DFT results

Co9Pd (space group Amm2) was studied in DFT-r2SCAN, where its magnetic moment equals 1.65 μB per atom.
Ge2H6BrCl (space group Cm) was studied in DFT-HSE06, where its computed direct band gap equals 5.68 eV.
Within WC, monoclinic Li2MnO3 is found to have a magnetic moment of 0.00 μB per atom.
Li2PdO2 (space group Immm) (-0.75% uniaxial strain along [010]) was studied in DFT-PBEsol, where its computed smallest direct gap equals 1.736 eV.
Within r²SCAN+U, NaZnFeF6 (space group P-31c) is found to have a computed energy band gap of 3.62 eV.
Within DFT-r2SCAN, CsCl-type ScPt is found to have a near-Fermi-level density of states (DOS, window half-width ≈ 0.2 eV) of 0.522 states/eV per atom and an average band velocity magnitude at EF of 8.356 10⁵ m/s.
PaCl4F (space group I4/m) was studied in r²SCAN+rVV10, where its volume equals 27.7 Å3/atom.
ZrHg3 (space group Pm-3m) was studied in DFT (LDA), where its lowest q = 0 optical phonon frequency ν_opt (minus sign if imaginary) equals 61.34 cm⁻¹.
Within mBJ, α-lithium oxide (ε_biax = -2% in the (001) plane) is found to have an orientationally averaged effective hole mass (harmonic average) of 1.681 m0.
CaC2-type yttrium dicarbide (at 3 GPa) was studied in r²SCAN+SOC, where its volume equals 13.6 Å3/atom. Experimentally, YC2 (I4/mmm) at ambient pressure has a volume of 13.95 Å³/atom (diffraction).
Within DFT (LDA), chalcopyrite silver gallium selenide is found to have a volume of 23.6 Å3/atom. In the lab, AgGaSe2 (I-42d) shows a volume of 24.42 Å³/atom (diffraction).
Within phonons alone in r²SCAN, at 300 K, InBi (indium bismuthide) (space group P4/nmm) is found to have an electron λ_mfp (300 K, r2SCAN) of 9.1 nm.